First-principles data

Q: What does HSE06 give for VF4 in C2/m?
A: The maximum absolute local magnetic moment on V (atomic-sphere integration) is 0.76 Bohr magnetons.

Q: What does HSE06 give for Cs2PbMnF6 in Fm-3m, #225?
A: The maximum absolute local magnetic moment on Mn (atomic-sphere integration) is 4.28 Bohr magnetons.

Task: estimate the HSE06 result for Sr3CaCu4O8 in Pmmm, #47.
Answer: maximum absolute local magnetic moment on Cu (atomic-sphere integration) 0.64 Bohr magnetons

Q: What does HSE06 give for CsTlRuO4 in I-4, #82?
A: The maximum absolute local magnetic moment on Ru (atomic-sphere integration) is 0.83 Bohr magnetons and the maximum absolute local magnetic moment on O (atomic-sphere integration) is 0.17 Bohr magnetons.

Q: What does HSE06 give for KFeF4 in Cmcm, #63?
A: The maximum absolute local magnetic moment on Fe (atomic-sphere integration) is 4.07 Bohr magnetons and the maximum absolute local magnetic moment on F (atomic-sphere integration) is 0.11 Bohr magnetons.

Experimentally, NaNiF3 (Pnma) has an ordered moment of 2 μB (orthorhombic, for Ni, 4.2 K).
Q: What does HSE06 give for perovskite NaNiF3?
A: The maximum absolute local magnetic moment on Ni (atomic-sphere integration) is 1.75 Bohr magnetons.

In experiments on Fe3O3(PO4) (R3m), the ordered moment is 4.14 μB (rhombohedral, for Fe, neutron powder diffraction).
Q: What does HSE06 give for grattarolaite (Fe3O3(PO4)) in R3m, #160?
A: The maximum absolute local magnetic moment on Fe (atomic-sphere integration) is 3.89 Bohr magnetons and the maximum absolute local magnetic moment on O (atomic-sphere integration) is 0.13 Bohr magnetons.

Task: estimate the HSE06 result for Tl2Cu2MnBr6 in C2/m, #12.
Answer: maximum absolute local magnetic moment on Mn (atomic-sphere integration) 4.53 Bohr magnetons

Task: estimate the HSE06 result for Ba2Sr2Y2Cu6O13 in Fmm2, #42.
Answer: maximum absolute local magnetic moment on Cu (atomic-sphere integration) 0.68 Bohr magnetons

Q: What does HSE06 give for Mo3O4(PO4)3 in P-1, #2?
A: The maximum absolute local magnetic moment on Mo (atomic-sphere integration) is 0.42 Bohr magnetons.

Q: What does HSE06 give for Ba2YFeO6 in Fm-3m, #225?
A: The maximum absolute local magnetic moment on Fe (atomic-sphere integration) is 2.75 Bohr magnetons.

Task: estimate the HSE06 result for TbIG (Tb3Fe5O12) (remark: 4f moments left out).
Answer: maximum absolute local magnetic moment on Fe (atomic-sphere integration) 4.03 Bohr magnetons

Q: What does HSE06 give for Cu3GaV4O14 in P1, #1?
A: The maximum absolute local magnetic moment on Cu (atomic-sphere integration) is 0.74 Bohr magnetons, the maximum absolute local magnetic moment on V (atomic-sphere integration) is 0.41 Bohr magnetons and the maximum absolute local magnetic moment on O (atomic-sphere integration) is 0.12 Bohr magnetons.

Task: estimate the HSE06 result for Tl3FeF6 in P21/c.
Answer: maximum absolute local magnetic moment on Fe (atomic-sphere integration) 4.12 Bohr magnetons

Q: What does HSE06 give for KTlRuO4 in P-1, #2?
A: The maximum absolute local magnetic moment on Ru (atomic-sphere integration) is 0.82 Bohr magnetons and the maximum absolute local magnetic moment on O (atomic-sphere integration) is 0.29 Bohr magnetons.

Q: What does HSE06 give for K4MnMo4O15 in P-3?
A: The maximum absolute local magnetic moment on Mn (atomic-sphere integration) is 4.21 Bohr magnetons.

Task: estimate the HSE06 result for LiSr2RuN4 in P2_1/m, #11.
Answer: maximum absolute local magnetic moment on Ru (atomic-sphere integration) 0.37 Bohr magnetons

Q: What does HSE06 give for C12H20CuN12Na2O18 in P-1, #2?
A: The maximum absolute local magnetic moment on Cu (atomic-sphere integration) is 0.74 Bohr magnetons.

Q: What does HSE06 give for K3Co2O4 in C2/c, #15?
A: The maximum absolute local magnetic moment on Co (atomic-sphere integration) is 1.68 Bohr magnetons.

Q: What does HSE06 give for Ba(VO)2(HSeO3)2(SeO3)2 in P2_1/c, #14?
A: The maximum absolute local magnetic moment on V (atomic-sphere integration) is 0.72 Bohr magnetons and the maximum absolute local magnetic moment on O (atomic-sphere integration) is 0.11 Bohr magnetons.

Q: What does HSE06 give for Fe2GaO4 in C2/c, #15?
A: The maximum absolute local magnetic moment on Fe (atomic-sphere integration) is 4.03 Bohr magnetons and the maximum absolute local magnetic moment on O (atomic-sphere integration) is 0.20 Bohr magnetons.

In experiments on Cr2ReO6 (P42/mnm), the ordered moment is 1.63 μB (for Cr, 2 K, neutron powder diffraction) and the ordered moment is 0.26 μB (for Re, 2 K, neutron powder diffraction).
Q: What does HSE06 give for Cr2ReO6 in P4_2/mnm, #136?
A: The maximum absolute local magnetic moment on Cr (atomic-sphere integration) is 2.46 Bohr magnetons and the maximum absolute local magnetic moment on Re (atomic-sphere integration) is 0.56 Bohr magnetons.

Task: estimate the HSE06 result for Al4V2O9 in P-3c1, #165.
Answer: maximum absolute local magnetic moment on V (atomic-sphere integration) 1.53 Bohr magnetons

Task: estimate the HSE06 result for MgNi(OH)2Cl2 in P3m1, #156.
Answer: maximum absolute local magnetic moment on Ni (atomic-sphere integration) 1.70 Bohr magnetons and maximum absolute local magnetic moment on Cl (atomic-sphere integration) 0.11 Bohr magnetons

Q: What does HSE06 give for BaGa(PO4)2 in P-3, #147?
A: The maximum absolute local magnetic moment on O (atomic-sphere integration) is 0.20 Bohr magnetons.

Task: estimate the HSE06 result for TiAu8Zn2 in C2/m.
Answer: maximum absolute local magnetic moment on Ti (atomic-sphere integration) 0.92 Bohr magnetons

Task: estimate the HSE06 result for (VO)2F4·3H2O in C2/c, #15.
Answer: maximum absolute local magnetic moment on V (atomic-sphere integration) 0.73 Bohr magnetons and maximum absolute local magnetic moment on O (atomic-sphere integration) 0.12 Bohr magnetons

Q: What does HSE06 give for Zr2TiNi4Sb4 in Pm, #6?
A: The maximum absolute local magnetic moment on Ti (atomic-sphere integration) is 0.67 Bohr magnetons and the maximum absolute local magnetic moment on Ni (atomic-sphere integration) is 0.20 Bohr magnetons.

Q: What does HSE06 give for Na2LiVCl6 in R3, #146?
A: The maximum absolute local magnetic moment on V (atomic-sphere integration) is 1.76 Bohr magnetons.

Task: estimate the HSE06 result for KNaIrBr6 in P312, #149.
Answer: maximum absolute local magnetic moment on Ir (atomic-sphere integration) 0.62 Bohr magnetons

Q: What does HSE06 give for Cs2Ag(CO3)2 in C2/m, #12?
A: The maximum absolute local magnetic moment on Ag (atomic-sphere integration) is 0.43 Bohr magnetons.

Task: estimate the HSE06 result for AlNb4Te4Se4 in F-43m, #216.
Answer: maximum absolute local magnetic moment on Nb (atomic-sphere integration) 0.42 Bohr magnetons